- tetragonal MgZnO$_{2}$ (space group #123), (001) plane strained biaxially by -1.2%: MS2 (remark: doubtful) hole eff. mass (directional harmonic avg.) 0.889 mₑ
- w-AlN: GLLB-SC hole eff. mass (directional harmonic avg.) 0.728 mₑ
- matlockite (PbFCl) (space group P4/nmm), -1.5% biaxial strain in the (001) plane: RPBE (remark: doubtful) hole eff. mass (directional harmonic avg.) 0.988 mₑ
- anatase TiO$_{2}$ (space group #141): PBE hole eff. mass (directional harmonic avg.) 1.489 mₑ [lab value: hole mass = 0.8 m_e (anatase)]
- cubic perovskite CsHgF$_{3}$, at a pressure of 2.5 GPa: PBEsol (remark: doubtful) hole eff. mass (directional harmonic avg.) 0.799 mₑ
- rock salt CaS (space group #225), at a pressure of 2 GPa: PW91 hole eff. mass (directional harmonic avg.) 0.480 mₑ
- layered LiRhO$_{2}$: PBE hole eff. mass (directional harmonic avg.) 3.329 mₑ
- tetragonal AlB$_{2}$N$_{2}$P (space group #119), uniaxially strained by -3.6% along [100], zero transverse strain: LDA hole eff. mass (directional harmonic avg.) 0.308 mₑ, E$_{strain}$ 19.61 meV per atom, uniaxial normal stress (compression negative) -19.52 GPa
- rhombohedral GaBAsSb (space group #160): PBE hole eff. mass (directional harmonic avg.) 0.132 mₑ, Hill-averaged shear modulus G$_{H}$ 55.35 GPa, VRH Young's modulus 133.0 GPa, C$_{11}$ 155.3 GPa, C$_{12}$ 35.36 GPa
- AuCuO$_{4}$Cl$_{2}$, 2D sheet: PBE (remark: doubtful) hole eff. mass (directional harmonic avg.) 2.702 mₑ
- tetragonal Sr$_{2}$ScTaO$_{6}$ (space group #123), +3.6% [110]/[001] shear strain: LDA (remark: doubtful) hole eff. mass (directional harmonic avg.) 1.401 mₑ
- ScNbO4 (space group P-4m2): PBEsol hole eff. mass (directional harmonic avg.) 1.263 mₑ
- trigonal CaAlSiH (space group #156): GLLB-SC hole eff. mass (directional harmonic avg.) 0.380 mₑ
- alpha-MoTe$_{2}$, 2D sheet, 3L: vdW-DF-cx hole eff. mass (directional harmonic avg.) 1.651 mₑ
- zinc blende BAs: PBE+D2 hole eff. mass (directional harmonic avg.) 0.234 mₑ
- 3C-SiC, -1% uniaxial strain parallel to [001]: GFN1-xTB (tight binding) hole eff. mass (directional harmonic avg.) 0.726 mₑ, E$_{strain}$ 0.860 meV per atom, uniaxial normal stress (compression negative) -2.430 GPa [lab value: unstrained SiC (3C, F-43m): hole mass = 0.45 m_e]
- perovskite KMgF3 (space group Pm-3m), at 9 GPa: r2SCAN (remark: doubtful) hole eff. mass (directional harmonic avg.) 2.323 mₑ
- trigonal RbAu$_{3}$Se$_{2}$ (space group #164), (0001) plane strained biaxially by +2.4%: PBEsol hole eff. mass (directional harmonic avg.) 0.409 mₑ, E$_{strain}$ 2.169 meV per atom, mean in-plane stress (negative in compression) 0.508 GPa
- cubic Rb$_{3}$NaBr$_{4}$ (space group #221): LDA hole eff. mass (directional harmonic avg.) 1.058 mₑ, Hill-averaged shear modulus G$_{H}$ 8.66 GPa, VRH Young's modulus 22.62 GPa, maximum zone-centre vibrational frequency of the computational cell 123.5 cm^-1, isotropic Poisson ratio (VRH) 0.306, longitudinal wave speed c$_{L}$ in a polycrystal 2.942 km/s
- LiNbO3-type LiTaO$_{3}$, uniaxially strained by +2% along [11-20], zero transverse strain: PBEsol (remark: doubtful) hole eff. mass (directional harmonic avg.) 2.362 mₑ
- zinc-blende BP (space group F-43m), +0.8% uniaxial strain along [001]: PBE+D3(BJ) hole eff. mass (directional harmonic avg.) 0.285 mₑ, E$_{strain}$ 0.736 meV per atom, uniaxial normal stress (compression negative) 2.600 GPa
- cubic Mg$_{2}$GeO$_{4}$ (space group #227), (001) plane strained biaxially by +2.25%: PBEsol (remark: doubtful) hole eff. mass (directional harmonic avg.) 0.888 mₑ
- ZnSiN2 (space group R-3m), +1.6% biaxial strain in the (0001) plane: mBJ (remark: doubtful) hole eff. mass (directional harmonic avg.) 0.752 mₑ
- rhombohedral InAlO$_{3}$ (space group #146): PBE hole eff. mass (directional harmonic avg.) 2.109 mₑ
- trigonal Ga$_{5}$In$_{3}$N$_{8}$ (space group #156): PBE hole eff. mass (directional harmonic avg.) 0.260 mₑ, Hill-averaged shear modulus G$_{H}$ 75.97 GPa, VRH Young's modulus 194.3 GPa, C$_{11}$ 250.0 GPa, C$_{12}$ 96.09 GPa
- tetragonal ScYN$_{2}$ (space group #129): r2SCAN hole eff. mass (directional harmonic avg.) 0.370 mₑ
- Al3AsSb2 (space group P3m1): revTPSS hole eff. mass (directional harmonic avg.) 0.212 mₑ
- rhombohedral BiAlO$_{3}$ (space group #167): PBE+D3 hole eff. mass (directional harmonic avg.) 1.026 mₑ
- CaAl2Si2-type BaMg$_{2}$As$_{2}$: PBE hole eff. mass (directional harmonic avg.) 0.268 mₑ
- BeZnS2 (space group P-4m2): PBE hole eff. mass (directional harmonic avg.) 0.447 mₑ
- rhombohedral BeZnSe$_{2}$ (space group #160), (0001) plane strained biaxially by +1.5%: r2SCAN hole eff. mass (directional harmonic avg.) 0.377 mₑ, E$_{strain}$ 3.947 meV per atom, mean in-plane stress (negative in compression) 2.178 GPa
- wurtzite ZnS: r2SCAN hole eff. mass (directional harmonic avg.) 0.481 mₑ [lab value: hole mass = 1.4 m_e (along c, top)]